Calculated properties

Crystal  Symmetry  System  Functional  Result  expt.
Sc$_2$Pt$_6$B  R$\bar{3}$m  -  r2SCAN  formation energy relative to the convex hull 34 meV/atom; E$_{coh}$ 6.39 eV per atom; density of states at the Fermi energy 0.33 per eV per atom; γ$_{bare}$ 7.02 mJ/(mol K²); density 15.4 g/cm3; ΔE$_f$ with SOC -0.981 eV per atom  -
Co$_4$CuSe$_8$  F$\bar{4}$3m  (111) in-plane biaxial strain of -0.5%  PBEsol+DMFT  linear specific heat coefficient γ 24.74 mJ/(mol K²)  -
MnInCr$_4$Se$_8$  F$\bar{4}$3m  -  r2SCAN  formation energy relative to the convex hull 13 meV/atom; E$_{coh}$ 3.67 eV per atom; density of states at the Fermi energy 0.39 per eV per atom; γ$_{bare}$ 12.7 mJ/(mol K²); density 5.32 g/cm3  -
CsCl-type IrGa  Pm$\bar{3}$m  -  r2SCAN  formation energy relative to the convex hull 11 meV/atom; E$_{coh}$ 5.41 eV per atom; density of states at the Fermi energy 0.26 per eV per atom; γ$_{bare}$ 1.20 mJ/(mol K²); density 15.69 g/cm3; ΔE$_f$ with SOC -0.404 eV per atom  formation enthalpy -86.6 kJ/mol (298 K, direct synthesis calorimetry)
Zr2VSe3Te3  P3m1  -  PBEsol+DMFT  linear specific heat coefficient γ 26.541 mJ/(mol K²)  -
SrAlSn$_2$  P2$_1$/m  -  r2SCAN  formation energy relative to the convex hull 71 meV/atom; E$_{coh}$ 3.36 eV per atom; density of states at the Fermi energy 0.22 per eV per atom; γ$_{bare}$ 2.04 mJ/(mol K²); density 5.03 g/cm3; ΔE$_f$ with SOC -0.382 eV per atom  -
ZrPdGe$_2$  P4/nmm  -  PBEsol+DMFT  linear specific heat coefficient γ 5.848 mJ/(mol K²)  -
Y$_3$Fe$_2$Al$_3$O$_{12}$  Ia$\bar{3}$d  -  r2SCAN+U  vibrational entropy at 50 K 10 J/(mol K); vibrational entropy at 100 K 58 J/(mol K); vibrational entropy at 200 K 192 J/(mol K); vibrational entropy at 298 K 320 J/(mol K); vibrational entropy at 600 K 612 J/(mol K); vibrational entropy at 1000 K 852 J/(mol K)  -
MgAg$_3$Sn$_2$  Cmcm  -  r2SCAN  formation energy relative to the convex hull 118 meV/atom; E$_{coh}$ 2.78 eV per atom; density of states at the Fermi energy 0.32 per eV per atom; γ$_{bare}$ 4.50 mJ/(mol K²); density 7.62 g/cm3; ΔE$_f$ with SOC 0.032 eV per atom  -
Hf4NiGe  I422  -  PBEsol+DMFT  linear specific heat coefficient γ 18.630 mJ/(mol K²)  -
Y$_2$ZrCu  P4/mmm  -  r2SCAN  formation energy relative to the convex hull 98 meV/atom; E$_{coh}$ 4.48 eV per atom; density of states at the Fermi energy 0.88 per eV per atom; γ$_{bare}$ 8.24 mJ/(mol K²); density 5.73 g/cm3  -
Zr$_3$Fe$_3$N  Fd$\bar{3}$m  -  r2SCAN  formation energy relative to the convex hull 21 meV/atom; E$_{coh}$ 5.80 eV per atom; density of states at the Fermi energy 0.81 per eV per atom; γ$_{bare}$ 13.37 mJ/(mol K²); density 7.19 g/cm3  -
HfNb$_3$C$_2$N$_2$  P3m1  -  PBEsol+DMFT  linear specific heat coefficient γ 7.768 mJ/(mol K²)  -
SrCo$_2$Ge$_2$  I4/mmm  -  r2SCAN  vibrational entropy at 50 K 14.5 J/(mol K); vibrational entropy at 100 K 53.0 J/(mol K); vibrational entropy at 200 K 118.5 J/(mol K); vibrational entropy at 298 K 164.0 J/(mol K); vibrational entropy at 600 K 248.0 J/(mol K); vibrational entropy at 1000 K 311.0 J/(mol K)  -
CrN  P$\bar{6}$m2  -  PBEsol  lowest zone-center optical phonon frequency (negative if imaginary) 597.5 cm-1; directionally averaged linear coefficient of thermal expansion (CTE) at 300 K 5.646 10⁻⁶/K; basal-plane linear expansion coefficient α$_⊥$ at 300 K 6.152 10⁻⁶/K; linear thermal expansivity along c at 300 K 4.633 10⁻⁶/K; macroscopic Grüneisen parameter at 300 K 1.782; Cp (300 K) 35.08 J/(mol K)  CrN (Fm-3m): linear thermal expansion coefficient 9.4 10⁻⁶/K (film, arc evaporation PVD coating), linear thermal expansion coefficient 9.4 10⁻⁶/K (film, industrial PVD coating), heat capacity 10.98 cal/(mol K) (293 K)
MgNi$_2$Ga  P4/mmm  -  PBEsol+DMFT  linear specific heat coefficient γ 5.872 mJ/(mol K²)  -
TaPd$_5$  Cmmm  (010) in-plane biaxial strain of +2.4%  PBEsol+DMFT  linear specific heat coefficient γ 6.864 mJ/(mol K²)  -
Hf$_3$Fe$_4$P$_4$  Immm  -  r2SCAN  formation energy relative to the convex hull 72 meV/atom; E$_{coh}$ 5.49 eV per atom; density of states at the Fermi energy 0.58 per eV per atom; γ$_{bare}$ 15.0 mJ/(mol K²); density 9.62 g/cm3; ΔE$_f$ with SOC -0.822 eV per atom  -
Mn$_3$Si$_5$  P$\bar{4}$n2  -  r2SCAN  formation energy relative to the convex hull 54 meV/atom; E$_{coh}$ 4.34 eV per atom; density of states at the Fermi energy 0.38 per eV per atom; γ$_{bare}$ 7.12 mJ/(mol K²); density 5.34 g/cm3  -
Mg$_3$NbNi$_8$Ga$_3$Ge  Pm$\bar{3}$m  -  a learned potential, quasi-harmonic to first order, at constant pressure, without any electrons' part, on a structure that the potential relaxed and DFT didn't  heat capacity at constant pressure at 300 K by a learned potential 382 J/(mol K)  -
RbMoTeO$_6$  P312  -0.5% uniaxial strain parallel to [0001]  PBEsol+DMFT  linear specific heat coefficient γ 7.533 mJ/(mol K²)  -
MnVTe$_4$  P2/m  -  r2SCAN+rVV10  formation energy relative to the convex hull 49 meV/atom; E$_{coh}$ 3.50 eV per atom; density of states at the Fermi energy 0.34 per eV per atom; γ$_{bare}$ 4.80 mJ/(mol K²); density 6.38 g/cm3; ΔE$_f$ with SOC -0.432 eV per atom  -
Hf$_2$RhAu$_3$  P4mm  -  PBEsol+DMFT  linear specific heat coefficient γ 6.534 mJ/(mol K²)  -
GaAl$_2$N$_3$  Cm  -  r2SCAN  constant-volume heat capacity at 50 K 4.8 J/(mol K); constant-volume heat capacity at 100 K 24.0 J/(mol K); constant-volume heat capacity at 200 K 64.2 J/(mol K); constant-volume heat capacity at 298 K 94.2 J/(mol K); constant-volume heat capacity at 600 K 131.4 J/(mol K); constant-volume heat capacity at 1000 K 142.8 J/(mol K)  -
ScNbSnC  P$\bar{6}$m2  -  r2SCAN  formation energy relative to the convex hull 28 meV/atom; E$_{coh}$ 6.00 eV per atom; density of states at the Fermi energy 0.47 per eV per atom; γ$_{bare}$ 4.40 mJ/(mol K²); density 6.71 g/cm3; ΔE$_f$ with SOC -0.669 eV per atom  -
La$_2$PdPtZn$_4$  Amm2  -  r2SCAN  formation energy relative to the convex hull 12 meV/atom; E$_{coh}$ 3.63 eV per atom; density of states at the Fermi energy 0.46 per eV per atom; γ$_{bare}$ 8.72 mJ/(mol K²); density 8.76 g/cm3; ΔE$_f$ with SOC -0.686 eV per atom  -
Ca$_2$BiCrO$_6$  P2$_1$/m  -  r2SCAN+U  vibrational entropy at 50 K 10 J/(mol K); vibrational entropy at 100 K 46 J/(mol K); vibrational entropy at 200 K 130 J/(mol K); vibrational entropy at 298 K 203 J/(mol K); vibrational entropy at 600 K 357 J/(mol K); vibrational entropy at 1000 K 479 J/(mol K)  -
PrMnGeO$_5$  P$\bar{1}$  -  r2SCAN+U  vibrational entropy at 50 K 8.8 J/(mol K); vibrational entropy at 100 K 36.8 J/(mol K); vibrational entropy at 200 K 100.0 J/(mol K); vibrational entropy at 298 K 154.4 J/(mol K); vibrational entropy at 600 K 272.8 J/(mol K); vibrational entropy at 1000 K 369.6 J/(mol K)  -
Ag$_3$MnF$_8$  R$\bar{3}$  -  r2SCAN+U  vibrational entropy at 50 K 56 J/(mol K); vibrational entropy at 100 K 138 J/(mol K); vibrational entropy at 200 K 271 J/(mol K); vibrational entropy at 298 K 370 J/(mol K); vibrational entropy at 600 K 564 J/(mol K); vibrational entropy at 1000 K 713 J/(mol K)  -
Cu$_3$SeS$_2$  Imm2  -  r2SCAN, harmonic, at constant volume  harmonic heat capacity at 298 K by r2SCAN 138.0 J/(mol K)  -
Pr$_2$Co$_2$Al  Immm  -  r2SCAN  formation energy relative to the convex hull 99 meV/atom; density of states at the Fermi energy 0.57 per eV per atom; γ$_{bare}$ 6.70 mJ/(mol K²); density 6.75 g/cm3; μ$_{net}$ without 4f moments 2.36 μB per formula unit  -
YCo$_2$Sn$_2$  P2$_1$/m  -  r2SCAN  formation energy relative to the convex hull 179 meV/atom; E$_{coh}$ 4.22 eV per atom; density of states at the Fermi energy 0.62 per eV per atom; γ$_{bare}$ 7.35 mJ/(mol K²); density 7.62 g/cm3; ΔE$_f$ with SOC -0.204 eV per atom  -